Simulation summary

- anorpiment (arsenic(III) sulfide): r2SCAN and r2SCAN+rVV10 ε_∞ 6.24, vibrational part of the static dielectric constant 1.85, index of refraction (n) 2.50, refractive index anisotropy (Δn) 0.389, reflectance in the transparent region below the gap 0.183, optical polarizability 18.7 Å³ per formula unit; vs observed: As2S3 (amorphous): refractive index = 2.4 (fiber glass); As2S3 (orpiment, P21/c): size of the birefringence = 0.62 (at 589 nm); As2S3 (phase not stated): electronic permittivity = 7.5
- Sr₇CaPt₂O₁₂ (space group R32): DFT (r2SCAN) NLO coefficient d_powder 0.32 pm/V, maximum second-order NLO coefficient d for co-polarized fundamental and SH waves 0.46 pm/V, Miller δ 0.009 pm/V
- hexagonal GST-147, V(Sb) center, 2d (1/3, 2/3, z) with z = 0.15: hybrid DFT (HSE06) acceptor ionization energy (-1/0) 0.00 eV, (-1/0) CTL below the CBM 0.51 eV, (-2/-1) CTL above the VBM 0.00 eV, (-2/-1) CTL below the CBM 0.51 eV, (-3/-2) CTL above the VBM 0.00 eV, (-3/-2) CTL below the CBM 0.51 eV
- Nb6NiRu (space group I4/mmm): DFT (r2SCAN) unscreened Drude plasma energy 4.35 eV, smallest principal Drude plasma energy ħω_p 3.43 eV, energy of the lowest plasmon mode 11.74 eV, plasmonic figure of merit −ε′/ε″ at 633 nm 0.30, solar absorptance α_s (opaque) 31 %, light transmittance τ_v of a 10 nm layer 14 %
- Mo₃Si₄ (space group I4/mmm): DFT (r2SCAN) (remark: −1.49 eV on another face) E_ads(S) from r2SCAN -2.22 eV
- La₂Cu₂O₂TeS (space group P4mm), F(S) center: r2SCAN with HSE06 band edges (-1/+1) CTL above the VBM 1.11 eV, (-1/+1) CTL below the CBM 1.19 eV
- Sc5As2 (space group C2/c), (42-1) surface: DFT (r2SCAN) electron work function 3.30 eV
- Rh₄Zn₃Ge (space group R-3m): DFT (r2SCAN) ω_p 5.56 eV, Fermi velocity v_F (rms) 7.55 ×10⁵ m/s, ρ_0 × λ 12.6 ×10⁻¹⁶ Ω m², lowest Drude plasma frequency 5.12 eV, ω_p,max 5.77 eV, resistivity scaling figure of merit ρλ for the best axis 12.0 ×10⁻¹⁶ Ω m²
- Na₂Mn(CO₃)(PO₄) (space group P2₁/m): r2SCAN+U Curie temp. 10 K, T_ord (mean field) 34 K, asymptotic Curie temperature 34 K, width of the magnon spectrum 8.1 meV
- (010) Sc₂CrB₆ surface (space group Pbam), top layer half a plane of B, then half a plane of B and B: DFT (r2SCAN) γ_surf 3.27 J m⁻²
- Zr₆Ir₂N (space group P2₁/c): DFT (r2SCAN) principal EFG component V_zz at the N site 0.70 ×10²¹ V/m², quadrupole asymmetry parameter for nitrogen 0.96, abs(C_Q) for N 0.346 MHz, position of the highest-frequency peak in the nitrogen NQR spectrum 0.343 MHz
- Ba₂Pd₃PtIn₄ (space group P-4m2): DFT (r2SCAN) density 8.38 g/cm³
- SnVSe₂ (space group P-6m2): DFT (r2SCAN) wavelength of the reflectance dip 490 nm, minimum reflectance of the dip 39 %
- ScMgSb (space group P4/nmm): DFT (r2SCAN) (remark: metallic, and in good metals electrons carry most of the heat) ratio of bulk to shear moduli (K/G) 1.82, longitudinal acoustic velocity 4.68 km/s, S-wave velocity V_S 2.64 km/s, Debye sound velocity v_D 2.93 km/s, Θ_D 303 K, amorphous limit of the lattice thermal conductivity 0.67 W/m-K
- Re2O7 (space group P212121): PBE+D3 (remark: D3 may have made this false) lattice constant a 5.505 Å, lattice parameter b 12.666 Å, lattice parameter c 15.411 Å; vs observed: a = 5.448, b = 12.508, c = 15.196 Å (diffraction, on the paper's own axes)
- ZnInGeAs₃ (space group Cm), Al(Ge) center, optimal growth conditions for forming the defect: r2SCAN+rVV10 with HSE06 band edges ΔH_f (E_F = E_VBM + E_g/2) 0.04 eV